DFT results

compound  symmetry  system  theory  remark  volume [Å3/atom]  expt.
rhombohedral Sc$_{2}$SiTe  R$\bar{3}$m  -  hybrid DFT (HSE06)  -  23  -
orthorhombic K$_{2}$AgSb  Cmcm  -  rev-vdW-DF2  -  34  K2AgSb (C2221): volume = 33.97 Å³/atom (diffraction)
L10 NiPd  P4/mmm  -  DFT (PBEsol)  doubtful  13  -
orthorhombic CaAgO$_{2}$  Pmma  -  DFT (r2SCAN)  -  13  -
tetragonal Y$_{3}$ScMg$_{12}$  P4/mmm  -  DFT (r2SCAN)  -  25  -
tetragonal HfTiTe$_{4}$  I$\bar{4}$m2  -  DFT (PBEsol)  -  28  -
orthorhombic IrCu$_{5}$Zn$_{6}$  Cmmm  -  DFT (r2SCAN)  -  13  -
monoclinic C$_{6}$F$_{4}$I$_{2}$  P2$_{1}$/c  at 0.5 GPa  HSE06+D3  -  18  C6F4I2 (P21/c) at ambient pressure: volume = 17.39 Å³/atom (180 K, diffraction)